Benchmark for B1 LiBr

Grüneisen parameter at 300 K. Calculations give 1.875 with LDA, 1.918 with PBEsol and 1.738 with PET-OMAD-S (machine-learned potential). Measurements give 1.7 (298 K, thermal expansion) and 1.94 (NaCl structure, from thermal data).

Poisson's ratio. Calculations give 0.235 with HSE06, 0.239 with BEEF-vdW, 0.231 with LDA, 0.234 with PBE0, 0.244 with MS2, 0.23 with PBEsol, 0.241 with PBE, 0.228 with r2SCAN, 0.246 with rVV10, 0.223 with optB86b-vdW, 0.248 with revPBE, 0.224 with r²SCAN+rVV10, 0.225 with r²SCAN+D4 and 0.206 with PET-OMAD-S+D3(BJ) (machine-learned potential). Experiment gives 0.253 (rock salt, 295 K, Hill average of single-crystal elastic constants, ultrasonic pulse), 0.256 (298 K, isotropic value quoted from compiled elastic data), 0.267 (single crystal, 300 K) and 0.255 (NaCl structure, polycrystal, 298 K, Voigt-Reuss-Hill average of single-crystal constants, from single-crystal elastic constants).

Cohesive energy. Calculations give 3.29 eV/atom with diffusion Monte Carlo, on the r²SCAN structure, 3.08 eV/atom with RPA, on the r²SCAN structure, 3.29 eV/atom with r²SCAN+rVV10, 3.33 eV/atom with diffusion Monte Carlo on cohesion (with LDA's fixed nodes), 3.19 eV/atom with r2SCAN, 3.08 eV/atom with the RPA on formation and cohesion (on r²SCAN's orbitals), 3.32 eV/atom with AFQMC, on the r²SCAN structure and 3.04 eV/atom with PBE. Measurements give 3.25 eV per atom (from formation heats).

Heat capacity at 300 K. Calculations give 49.84 J/(K mol LiBr) with LDA, 50.62 J/(K mol LiBr) with PBEsol and 49.96 J/(K mol LiBr) with PET-OMAD-S (machine-learned potential). In the lab it is 48.94 J/(mol K) (heat capacity, 298.15 K) and 11.69 cal/(mol K) (heat capacity, 298 K).

Volume. Calculations give 21.66 Å³/atom with r²SCAN, at 300 K with vibrations, 22.08 Å³/atom with revPBE, 21.11 Å³/atom with MACE-MPA-0 (machine-learned potential), 18.72 Å³/atom with LDA, 20.58 Å³/atom with HSE06, 19.91 Å³/atom with r²SCAN+D3, 20.92 Å³/atom with PBE, 22.18 Å³/atom with BLYP, 19.68 Å³/atom with r²SCAN+D3(BJ), 19.14 Å³/atom with revPBE+D3(BJ), 19.89 Å³/atom with WC, 20.58 Å³/atom with PBE0, 19.42 Å³/atom with PET-OMat-S+D3(BJ) (machine-learned potential) and 19.79 Å³/atom with PBEsol. Measurements give 20.81 Å³/atom (diffraction).

C11. Calculations give 44 GPa with HSE06, 44.6 GPa with PBE0, 53.8 GPa with vdW-DF-cx, 51.07 GPa with SCAN, 48.9 GPa with rVV10, 42.47 GPa with PBE, 51.3 GPa with optB86b-vdW, 62.59 GPa with PET-OMAD-S+D3(BJ) (machine-learned potential), 51.8 GPa with HSEsol, 31.3 GPa with BLYP, 49.71 GPa with r2SCAN, 62.6 GPa with LDA, 64.4 GPa with revPBE+D3 and 52.97 GPa with PBEsol. Measurements give 39.4 GPa (single crystal, 298 K).